Computed values

When TaWO4 in Cmmm is calculated with DFT-HSE06, the calculated band gap is 0.52 eV. We ran DFT-r2SCAN on AgPdGaF<sub>6</sub> in P4<sub>2</sub>nm, tetragonal and found that its calculated band gap is 1.06 eV. When AgCuSnTe<sub>3</sub> in P2<sub>1</sub>/m, monoclinic is calculated with DFT-HSE06, the calculated band gap is 0.00 eV. When the (010) surface of Cs2GeSeTe in P21/m (4.4 Å film) is calculated with DFT-HSE06, the calculated band gap is 1.68 eV. When CaSi<sub>2</sub>B<sub>2</sub>O<sub>8</sub> in P-1, triclinic is calculated with DFT-HSE06, the calculated band gap is 8.03 eV. When BaSrLaTaO<sub>6</sub> in Cm, monoclinic is calculated with DFT-HSE06, the calculated band gap is 5.19 eV. When a random solid solution of ZnSn(Sb<sub>1−x</sub>As<sub>x</sub>)<sub>2</sub> (x = 0.75) in I-42d, tetragonal is calculated with DFT-HSE06, the calculated band gap is 0.57 eV. We ran DFT-r2SCAN on KLiCdH4 in P63 and found that its calculated band gap is 4.47 eV. When Y<sub>4</sub>IrGe<sub>3</sub> in Pmm2, orthorhombic is calculated with DFT-r2SCAN, the calculated band gap is 0.00 eV. We ran DFT-HSE06 on RbLiCe<sub>2</sub>S<sub>4</sub> in Cmcm, orthorhombic and found that its calculated band gap is 2.60 eV. When BaMgSn in Pnma is calculated with DFT-HSE06, the calculated band gap is 0.21 eV. We ran DFT-HSE06 on CeSmHo<sub>2</sub>N<sub>4</sub> in P2/m, monoclinic (remark: 4f levels left out) and found that its calculated band gap is 0.00 eV. When NaTlGeF<sub>6</sub> in P312, trigonal is calculated with DFT-HSE06, the calculated band gap is 6.27 eV. When Mo<sub>16</sub>AgAu in C2/m, monoclinic ([100] axis strained uniaxially by -1.6%) is calculated with HSE12, the calculated band gap is 0.00 eV. When Ga4BP5 in I-4 is calculated with DFT (LDA), the calculated band gap is 1.33 eV. We ran r²SCAN0 on Ba<sub>15</sub>Hf<sub>16</sub>SnO<sub>48</sub> in R3m, rhombohedral (without spin polarization) and found that its calculated band gap is 5.67 eV. When CaLaCo4Ge4 in P4/mmm is calculated with HSE03, the calculated band gap is 0.00 eV. We ran DFT-PBEsol on MgCd2Sn2Se5 in R3m (R3m order with 20% unlike pairs) and found that its calculated band gap is 0.00 eV. We ran DFT-HSE06 on Li4ScOsO6 in C2 and found that its calculated band gap is 2.79 eV. We ran DFT-HSE06 on Sr<sub>7</sub>NiRu<sub>8</sub>F<sub>48</sub> in P1, triclinic and found that its calculated band gap is 2.28 eV. We ran AM05 on Ta<sub>6</sub>WPd in I4/mmm, tetragonal and found that its calculated band gap is 0.00 eV. We ran DFT-HSE06 on CsAg<sub>3</sub>Hg<sub>2</sub>SnAs<sub>4</sub>Te<sub>2</sub>Se<sub>10</sub> in C2, monoclinic and found that its calculated band gap is 1.54 eV. When Cd<sub>2</sub>Zr<sub>2</sub>Zn in I4/mmm, tetragonal is calculated with DFT-HSE06, the calculated band gap is 0.00 eV. Experiment gives Al3GaO6 (alloy, R-3c) a band gap of 7.88 eV (film, XPS energy-loss onset). We ran DFT-HSE06 on Al<sub>3</sub>GaO<sub>6</sub> in Pc, monoclinic ([010] axis strained uniaxially by +2%) and found that its calculated band gap is 6.20 eV.